DFT results

Calculations on Cs2SnS3 (C2/m) with r2SCAN+rVV10 yield a ratio of bulk modulus to shear modulus of 3.13, a compressional wave velocity of 2.57 km/s, a transverse elastic wave velocity v_t of 1.22 km/s, a mean sound speed of 1.37 km/s, a Debye temperature θ_D of 124 K and an amorphous limit of the lattice thermal conductivity of 0.26 W m⁻¹ K⁻¹.
Calculations on Y2Pd2Al3 (C2/m) with r²SCAN yield a L* (CIELAB colour) of 78, a color coordinate a* of 2, a b* (CIELAB color) of 4 and a chroma C* of 5.
Calculations on Zn2PCl (I-42d) with HSE06 yield a calculated band-gap energy of 3.0 eV.
Calculations on ScS (100) on a TlCl (100) substrate with r2SCAN+rVV10 (remark: this method failed a lab check: work of separation) yield a work of separation of 0.36 J/m².
Experiment gives HoFeO3 (Pnma) a formation enthalpy of -1364 kJ/mol (298.15 K, solid-state electrochemical cells and DSC). With r2SCAN+U, we obtain for orthorhombic HoFeO3 an enthalpy of formation of -2.9 eV per atom.
With r²SCAN, we obtain for a neutral Ge vacancy in Zn2GeSiP4 (I-4) (Ge-rich) (remark: ends as P on Ge's site beside a vacancy of P) a change in net magnetic moment of 0.0 Bohr magnetons.
Calculations on RbTlPdCl4 (Pmmm) with r2SCAN+rVV10 yield a hole effective mass along [001] of 1.8 mₑ, a hole mass along the b-axis of 1.9 mₑ and a hole eff. mass (a direction) of 2.3 mₑ.
With r²SCAN, we obtain for CrMoN2 (P63/mmc) a theoretical density of 7.65 g cm⁻³, an energy relative to competing phases of 93 meV per atom, a cohesive energy E_c of 5.28 eV per atom and a DOS(E_F) of 0.28 per eV per atom.